Calculated properties

ordered KIn0.5Ga0.5S2 (P1, triclinic), superlattice period 2 + 2 | PBEsol | formation energy per atom: -0.94 eV per atom
CsBeAs (P4/nmm, tetragonal) | r2SCAN | formation energy per atom: -0.42 eV per atom
LaHgGa (P63mc) | r2SCAN | formation energy per atom: -0.68 eV per atom
Ti3Si5 (P-62m, hexagonal) | MS0 | formation energy per atom: -0.23 eV per atom
KNa2AsS4 (I-42m) | PBEsol | formation energy per atom: -0.80 eV per atom
Sr2Mg2SiGe (P4mm) | HSE06 (remark: doubtful: it includes the strain energy of another functional's geometry) | formation energy per atom: -0.52 eV per atom
Cu3Ag6Zn2Si2 (I-43m, cubic) | r2SCAN | formation energy per atom: 0.12 eV per atom
YNi4Cu (F-43m, cubic) | HSE06 | formation energy per atom: -0.21 eV per atom
In3Ga12Sn (P4/mmm, tetragonal) | r2SCAN | formation energy per atom: 0.15 eV per atom
CsPbGeO3F (P-6m2) | HSE06 | formation energy per atom: -1.58 eV per atom
thallium lead iodide (TlPbI3) (Cmcm, orthorhombic) | PBE | formation energy per atom: -0.67 eV per atom
HfAuB (Cmcm, orthorhombic) | r2SCAN | formation energy per atom: -0.76 eV per atom
Ti2MoCo (Fm-3m) | PET-OMat-S (machine-learned potential) | formation energy per atom: -0.25 eV per atom
MnNi4Cu3 (P2/c) | r2SCAN | formation energy per atom: -0.01 eV per atom
La3NiGa5 (P-62m, hexagonal) | r2SCAN | formation energy per atom: -0.63 eV per atom
CaAl2SiS6 (P4/ncc, tetragonal) | r2SCAN | formation energy per atom: -1.34 eV per atom
BaSrCa2Bi2O (I4mm, tetragonal) | HSE06 | formation energy per atom: -1.67 eV per atom
Pd3Pt3Ge8 (Pm, monoclinic), 75% unlike-species pairs, Pm ordering | PET-OMat-S (machine-learned potential) | formation energy per atom: -0.35 eV per atom
RbLi2SbI6 (R-3, rhombohedral) | r²SCAN+rVV10 | formation energy per atom: -1.02 eV per atom
beta-quartz GeO2 (P6222) | r2SCAN | formation energy per atom: -1.68 eV per atom; vs lab value: GeO2 (P3221): formation enthalpy -554.6 kJ/mol (powder, 298 K, fluorine combustion calorimetry)
CaPb5 (P4/mmm, tetragonal) | r2SCAN | formation energy per atom: -0.25 eV per atom
BaSiH6 (Fm-3m, cubic) | r2SCAN | formation energy per atom: -0.13 eV per atom
Ca3SeSi3 (Cmmm, orthorhombic) | TM | formation energy per atom: -0.42 eV per atom
CuAuSe2S2 (P21/m, monoclinic) | r2SCAN | formation energy per atom: -0.09 eV per atom
PtCo2Si2 (P4/mbm, tetragonal) | OFR2 (remark: doubtful: it includes the strain energy of another functional's geometry) | formation energy per atom: -0.47 eV per atom
GaSb3STe5 (R3m, rhombohedral) | rVV10 | formation energy per atom: -0.14 eV per atom
Zn3BeTe4 (P-43m, cubic) | r2SCAN | formation energy per atom: -0.53 eV per atom
ThH2I2 (R-3m) | r²SCAN+rVV10 | formation energy per atom: -1.08 eV per atom
K3Cu2PdF9 (P4/mmm) | r2SCAN | formation energy per atom: -2.27 eV per atom
AgMgVO4 (Pnma) | r2SCAN | formation energy per atom: -2.23 eV per atom
Na6AgF12 (R-3, rhombohedral) | r2SCAN | formation energy per atom: -2.12 eV per atom
ZrSe4 (P21, monoclinic) | r²SCAN+rVV10 | formation energy per atom: -0.98 eV per atom